Task: estimate the PBEsol with the coupling to phonons result for Th2AsTe in R-3m, #166.
Answer: linear specific heat coefficient 9.41 mJ/(mol K²)

Q: What does r2SCAN+rVV10 shifted to the HSE06 gap give for ThIn2PbTe4 in P2/m, #10?
A: The refractive index along the b axis at 589 nm is 4.64, the refractive index at 20° from [001] at a wavelength of 589 nm is 4.67 and the refractive index at 589 nm in a direction 38° from the a axis is 5.16.

Task: estimate the DFT-r2SCAN result for InTb2Ge2 in P4/mbm, #127.
Answer: V/N 22.8 Å^3/atom
Experimentally, it has a volume of 22.50 Å³/atom (120 K, diffraction).

Task: estimate the DFT (LDA) result for AlGaInN3 in P6_3mc, #186.
Answer: theoretical band gap 0.97 eV

Task: estimate the DFT-r2SCAN result for AlZr3Hf2 in Pmc2_1, #26.
Answer: R at λ = 450 nm 58 %, R at λ = 550 nm 58 %, R at λ = 633 nm 59 % and R at λ = 650 nm 59 %

Q: What does r2SCAN+U give for CrYF6 in Fm-3m, #225?
A: The heat of formation is -3.73 eV per atom.

Task: estimate the the Boltzmann equation for a metal (on r2SCAN's electron-phonon coupling, with PBEsol's spin-orbit correction) result for ScHf2ZrC3N in R3m (spin-orbit: if heavy).
Answer: ρph(300 K) 25.53 μΩ cm, r2SCAN electron-phonon resistivity at room temperature in the lowest-resistivity direction, including any SOC correction 23.58 μΩ cm, resistivity anisotropy ρ_max/ρ_min (r2SCAN, with any spin-orbit correction) 1.30, electronic mean free path ℓ at room temperature from r²SCAN, with any spin–orbit coupling correction included 14.1 nm, Drude relaxation time at room temperature (r2SCAN, with any spin-orbit correction) 21.3 fs and r2SCAN resistivity of a square wire of width 8 nm at room temperature, including any spin-orbit correction 62.1 μΩ cm

Q: What does DFT-r2SCAN give for Mg2RuSi2 in C2/m?
A: The unscreened free-carrier plasma energy ħω_p is 3.65 eV, the unscreened plasma energy (minimum over polarisation directions) is 3.14 eV, the lowest volume plasmon energy Ep is 17.52 eV, the absorptance averaged over the solar spectrum in the opaque limit is 46 %, the daylight transmittance of a 10 nm film is 30 % and the width of the hyperbolic frequency range is 0.00 eV.

Task: estimate the DFT-r2SCAN result for PrP3O9 in C222_1, #20.
Answer: powder SHG coefficient 0.34 pm/V, maximum second-order NLO coefficient d for co-polarized fundamental and SH waves 0.46 pm/V and Miller's ratio 0.076 pm/V

Q: What does DFT-r2SCAN give for Ni2HfMg in Fm-3m, #225?
A: The density of states within about 0.2 eV of the Fermi energy is 0.635 states/eV per atom and the average vF is 5.374 10⁵ m/s.

Task: estimate the DFT-r2SCAN result for Ga2Ir2La in P4/nmm, #129.
Answer: interband ε2 at 0.5 eV 44, interband ε2 at 0.75 eV 38, interband ε2 at 1 eV 23, interband ε2 at 1.25 eV 22, interband ε2 at 1.5 eV 29 and interband ε2 at 2 eV 22

Task: estimate the r2SCAN+rVV10 result for BiY3O6 in P2_1, #4.
Answer: net spin moment 0.00 μB/atom

Q: What does DFT-HSE06 give for CuYSrS3 in P2_1/m, #11?
A: The theoretical Eg^dir is 1.70 eV and the theoretical band gap including spin-orbit coupling is 1.69 eV.

Q: What does DFT-PBEsol give for CoMoN2 in P63/mmc?
A: The lowest zone-centre optic mode frequency (negative when imaginary) is 43.09 cm-1.

Q: What does r2SCAN+rVV10 give for Cr(110) deposited on LaScO3(001) (remark: this method failed a lab check: a work of adhesion's change between two substrates)?
A: The interfacial cleavage energy is 2.06 J/m², the adhesion energy Wad (capped at twice the metal's surface energy) is 2.06 J/m² and the wetting angle is 110 deg.

Task: estimate the DFT-r2SCAN result for AlGaZn14 in P4/mmm, #123.
Answer: optical dielectric constant (real part, 633 nm) -35 and dielectric loss factor ε″ at 633 nm wavelength 4.4

Task: estimate the r2SCAN+rVV10 result for the (001) surface of Rb4Pd2PoSe2S in Pmma.
Answer: surface energy γ 0.43 J/m²

Q: What does r2SCAN+D3(BJ) give for TiHf2S2Se4 in P3m1, #156 ((0001)-plane biaxial strain: -4.5%, cell clamped out of plane)?
A: The lowest zone-centre optic mode frequency (negative when imaginary) is 23.57 cm-1.

Task: estimate the r2SCAN with HSE06 band edges result for a S(Cd) center in BeCdS2 in Pna2_1, #33 (Δμ at the growth limit of lowest defect ΔHf).
Answer: midgap formation energy 2.08 eV

Q: What does DFT-r2SCAN give for a self-trapped hole polaron in SnCdCu2Se2S2 in Fmm2, #42 (remark: no self-trapped carrier was found)?
A: The self-trapping energy EST is 0.00 eV.

Q: What does DFT-r2SCAN give for Ti5Au in Cmmm?
A: The average net Bader charge per Au atom is -2.41 e.

Task: estimate the DFT-HSE06 result for SnSc2K2O6 in C2/m, #12.
Answer: theoretical band gap 5.32 eV

Q: What does DFT-r2SCAN give for In4YN5 in P3m1, #156?
A: The net spin moment is 0.01 μB/atom.

Q: What does r2SCAN+rVV10 shifted to the HSE06 gap give for monoclinic CsSnCl3 in P21/c?
A: The photon energy at which the direct absorption coefficient reaches 1 μm⁻¹ is 3.61 eV, the theoretical blueshift of the absorption onset from the bandgap is 0.00 eV, the photon energy at which the direct absorption coefficient reaches 10 μm⁻¹ is 3.91 eV, the direct absorption coefficient at 589 nm is 0.00 per μm and the η_max of an ideal 0.5 μm thick solar cell (direct transitions only) is 0.8 %.

Task: estimate the r2SCAN+rVV10 result for C14H10N6S4Zn in P2_12_12, #18.
Answer: theoretical Eg^dir 1.86 eV

Q: What does DFT-r2SCAN give for LuNb4O8 in P-6m2?
A: The heat of formation is -2.87 eV per atom.

Q: What does r2SCAN+U shifted to the HSE06 gap give for Mn15O20Br6 in Fm-3m, #225?
A: The direct absorption coefficient at 589 nm is 19 per μm and the η_max of an ideal 0.5 μm thick solar cell (direct transitions only) is 24.9 %.

Task: estimate the rev-vdW-DF2 result for Hf2N2S in P6_3/mmc, #194.
Answer: theoretical band gap 0.87 eV

Task: estimate the r2SCAN+U result for BaNi2Cl6 in Fd-3m.
Answer: heat of formation -1.42 eV per atom

Q: What does DFT-r2SCAN give for Ru2NdB2 in Fddd, #70 (spin-orbit: if heavy)?
A: The logarithmic moment ω_log of the Eliashberg spectral function at the r2SCAN level, after any spin-orbit correction is 19.5 meV, the London magnetic penetration depth of the defect-free crystal is 84 nm, the r2SCAN superconducting coherence length in the clean limit, including any spin-orbit correction is 316 nm, the relative width of the superconducting gap distribution on the Fermi surface in r2SCAN, with any spin-orbit coupling correction is 82 % and the electron–phonon coupling constant times mean square phonon energy (r2SCAN, including any spin–orbit correction) is 507 meV².

Q: What does DFT-r2SCAN give for IrAuS2 in P6_3/mmc, #194?
A: The average electron effective mass is 0.42 m0.

Task: estimate the r2SCAN+rVV10 result for C11H9N5O8 in Cc, #9.
Answer: a-axis hole mass mh,a 11 m0 and hole effective mass along the b axis 12 m0